| compound | symmetry | case | functional | result | observed |
|---|---|---|---|---|---|
| α-Zr | P63/mmc | - | r²SCAN | average volume per atom 23.5 A^3/atom | volume 23.28 Å³/atom (diffraction) |
| Al8Re7MoSi8H | Pm | no spin | r²SCAN | average volume per atom 13.1 A^3/atom | - |
| In2Cu3CoTi2 | Pn-3m | - | r²SCAN | average volume per atom 14.7 A^3/atom | - |
| ZrAl | P-6m2 | - | r²SCAN | mass per unit volume 5.10 g/cm^3; energy above the convex hull of competing phases 76 meV atom⁻¹; atomization energy per atom 5.11 eV/atom; density of states at the Fermi energy 0.49 per eV per atom | ZrAl (Cmcm): density 5.02 g/cm³ (X-ray density, Guinier X-ray diffraction) |
| antifluorite rubidium sulfide | - | at 6 GPa | PBEsol | lattice parameter a 7.150 Å; mass per unit volume 3.689 g/cm^3; mean nearest-neighbor separation 3.096 Å; shortest center-to-vertex distance in the Rb coordination polyhedron 3.096 Å; longest Rb bond length in the first coordination shell 3.096 Å; relative volume change -18.86 % | Rb2S (Fm-3m) at ambient pressure: a = 7.65 Å, density 2912 kg/m³ (298 K) |
| half-Heusler NiZrGe | - | - | r²SCAN | pressure derivative of the highest zone-centre vibrational frequency 2.84 cm⁻¹ per GPa; Grüneisen constant of the highest-wavenumber vibration at the Brillouin zone centre 1.70; pressure derivative of the highest Raman-active phonon frequency 2.84 cm⁻¹ per GPa; γ_min for Γ-point modes with ω > 50 cm⁻¹ 1.70; hydrostatic bulk modulus 149 GPa; maximum phonon frequency ω_max at the Gamma point (no NAC) 249 cm^-1 | - |
| CuCs2GeBr2Cl4 | I4/mmm | no spin | r²SCAN+rVV10 | mass per unit volume 4.38 g/cm^3; atomization energy per atom 3.21 eV/atom; density of states at the Fermi energy 0.126 per eV per atom | - |
| NiH (nickel hydride) | Fm-3m | - | PET-OMat, Reuss's bound at 300 K (on a structure that the potential relaxed and DFT didn't) | K_R (300 K, MLIP) 177 GPa | bulk modulus 191 GPa (gamma2, fcc metal lattice with octahedral H (rocksalt), powder, 300 K, x-ray diffraction equation of state) |